First-principles data

1. SrCa2F7 (Cm): r²SCAN computed minimum direct band gap 1.30 eV
2. wurtzite BP (P63mc): HSE computed minimum direct band gap 3.62 eV, computed fundamental gap including spin–orbit effects 1.68 eV; vs measured: BP (F-43m): smallest direct gap 4.25 eV (film, photo- and electroreflectance), band gap 2.1 eV
3. Sr4Ru2TeO12 (C2/m): HSE computed minimum direct band gap 2.70 eV
4. BaTh2(CN2)2N2 (R-3m): HSE computed minimum direct band gap 3.21 eV, computed fundamental gap including spin–orbit effects 2.91 eV
5. ordered W0.5Mo0.5TeSe (P-6m2): HSE computed minimum direct band gap 1.06 eV, computed fundamental gap including spin–orbit effects 0.87 eV, computed spin-orbit-corrected direct band-gap energy 0.87 eV
6. ZnNpO4 (Cmmm): r²SCAN+U computed minimum direct band gap 1.91 eV, computed fundamental gap including spin–orbit effects 1.58 eV
7. C7H10CuO10 (P-1): HSE computed minimum direct band gap 4.29 eV
8. K2HgUI6 (R3): r²SCAN+U computed minimum direct band gap 1.06 eV, computed fundamental gap including spin–orbit effects 0.83 eV
9. TiO(NO3)2 (Cmc2_1): r²SCAN+rVV10 computed minimum direct band gap 2.39 eV
10. MnScO3 (Cc): HSE computed minimum direct band gap 2.72 eV
11. GdBiCuO4 (I4mm): r²SCAN+U+rVV10 computed minimum direct band gap 1.12 eV, computed fundamental gap including spin–orbit effects 0.91 eV
12. BeP2 (C2/c): GW (G0W0@r²SCAN) computed minimum direct band gap 1.89 eV, QP weight at the VBM 0.78, renormalisation factor Z at the conduction-band minimum 0.79
13. SrSn2Se4 (Fdd2): HSE (remark: it relaxed far from the starting structure) computed minimum direct band gap 2.08 eV
14. KNaZnS2 (C2/c): HSE computed minimum direct band gap 3.52 eV, computed fundamental gap including spin–orbit effects 3.51 eV
15. Fr2LiNbSe4 (Fddd): r²SCAN+rVV10 computed minimum direct band gap 2.16 eV, computed fundamental gap including spin–orbit effects 2.15 eV, computed spin-orbit-corrected direct band-gap energy 2.15 eV
16. InTeS (P2_1/c): HSE computed minimum direct band gap 1.04 eV, computed fundamental gap including spin–orbit effects 0.48 eV